When Tb₂FeCoC₂ [P4₂/mcm] is calculated with r2SCAN, the volumetric mass density is 8.06 g/cm^3, the energy relative to competing phases is 34 meV per atom and the Fermi-level density of states is 0.20 per eV per atom.
We ran HSE06 on Bi₂O₃ [P2₁2₁2₁] and found that its calculated band gap is 2.76 eV. Experiment gives Bi2O3 (α) a band gap of 2.85 eV (indirect).
When NiAuAgIn [F4̄3m] is calculated with LAK (remark: doubtful: it includes the strain energy of another functional's geometry), the formation enthalpy is 0.10 eV per atom.
We ran r2SCAN on a neutral nitrogen self-interstitial in ordered In₀.₁₂₅Ga₀.₇₅Al₀.₁₂₅N [F4̄3m] (32-atom supercell) and found that its total spin magnetic moment of the cell is 1 μB and its maximum spin magnetic moment on a single atom is 0.478 μB.
We ran r2SCAN on arsenic at the sulfur position (6-fold site) in SrCuInS₃ [Cmcm] (1/18 substitution) (remark: doubtful) and found that its total spin magnetic moment of the cell is 0.999 μB.
We ran PBEsol on hexagonal close-packed Ba and found that its cell volume per atom is 57.8 Å³ per atom. When Ba (Im-3m) is measured, the volume is 62.50 Å³/atom (5 K, diffraction).
We ran Boltzmann equation in r²SCAN on delafossite CuScO2 [R-3m] (temperature: 300) and found that its BTE-calculated mean phonon thermal conductivity κ_ph at 300 K using the r²SCAN functional is 22.67 W/mK, its lowest principal lattice thermal conductivity at 300 K from the phonon Boltzmann equation with r2SCAN force constants is 19.34 W/mK, its mean phonon Γ/ω at 300 K (r2SCAN BTE) is 1.70 % and its wave-like tunneling fraction of the lattice thermal conductivity at 300 K from the Boltzmann transport equation with r2SCAN is 1.00 %.
We ran PBEsol on bromine at the oxygen position in NiO [Fm3̄m] (1/16 substitution) (remark: not the ground state; doubtful: the moment doesn't fit the electron count, so bands are partly filled on this k-mesh) and found that its average DOS within approximately ±0.4 eV of the Fermi level is 0.598 states/eV per atom, its spin polarization near E_F is -18.61 %, its total spin magnetic moment of the cell is 7.875 μB and its maximum spin magnetic moment on a single atom is 1.327 μB.
We ran r²SCAN+rVV10 on WTeSe on ZrSeS and found that its interlayer binding energy per unit area is 15.45 meV/Å², its vdW gap width is 3.395 Å and its interfacial dipole is -0.084 eV.
We ran r2SCAN on TbMoO₄Cl [C2/m] (at T = 300 K) and found that its grain-interior phonon thermal conductivity parallel to a at 100 nm grain size is 1.6 W/mK, its κ_L along b in a single 100 nm grain is 1.5 W/mK and its lattice thermal conductivity κ_L of an individual 100 nm crystallite along the c axis is 1.9 W/mK.
We ran r2SCAN on Ba3Rh4In4 [I-43m] and found that its interband ε_2 at 3 eV is 8.4 and its interband ε_2 at 5 eV is 5.0.
We ran r2SCAN on SrZrN2 [R-3m] and found that its dω/dP of the highest-frequency phonon is 4.2 cm-1/GPa, its mode gamma of the highest-energy phonon is 1.13, its minimum Grüneisen coefficient of vibrational modes with wavenumbers of at least 50 cm-1 is 0.97 and its bulk modulus is 162 GPa.